| Compound | Space group | Case | observed | Method | Result |
|---|---|---|---|---|---|
| Li3P7 | P212121 | C on P's site, site 4a at 0.03 0.93 0.23 | - | HSE06 | (1+/1-) level relative to the valence band maximum 0.61 eV; (1+/1-) level's depth below the conduction band minimum 1.93 eV |
| TaWReC2N | Amm2, No. 38 | - | - | r²SCAN | volume 10.4 Å^3/atom |
| Ni2ZnAl2 | P4/mbm, No. 127 | - | - | r²SCAN | real part of the dielectric function at 633 nm -6.9; imaginary dielectric function ε2(633 nm) 25 |
| CeAuGe | P6_3mc, No. 186 | under biaxial strain of -2.4% in the (11-20) plane | unstrained CeAuGe (P63mc): volume 22.79 Å³/atom (diffraction) | PBEsol | volume 21.2 Å^3/atom |
| Zn4MnTe4Se | I-4, No. 82 | - | - | r2SCAN+rVV10 | pressure derivative of the highest mode frequency 7.5 cm-1/GPa; −∂ln ν/∂ln V for the topmost phonon mode 1.91; lowest Grüneisen parameter among modes from 50 cm-1 upward -1.0; modulus of volume elasticity 53 GPa |
| KBiP2Se6 | P2_1, No. 4 | - | - | r2SCAN+rVV10 | conduction-band density-of-states effective mass 3.8 m0; effective conduction band density of states (300 K) 1.8e+20 per cm³; energy separation to the next conduction band 0.00 eV; hole effective mass mh* 1.9 m0; valence-band density-of-states effective mass 2.3 m0; 300 K effective density of valence-band states NV 8.5e+19 per cm³ |
| (116)-oriented ThSiTe surface | I4/mmm, No. 139 | top layer Te, then Th | - | r2SCAN+rVV10 | γ_surf 0.94 J/m^2 |
| La3AgAu | Cmcm, No. 63 | - | - | r²SCAN | 5d-projected electron count per Au site in the occupied bands 9.5; centre of gravity of the occupied Au 5d states with respect to the Fermi energy -4.77 eV |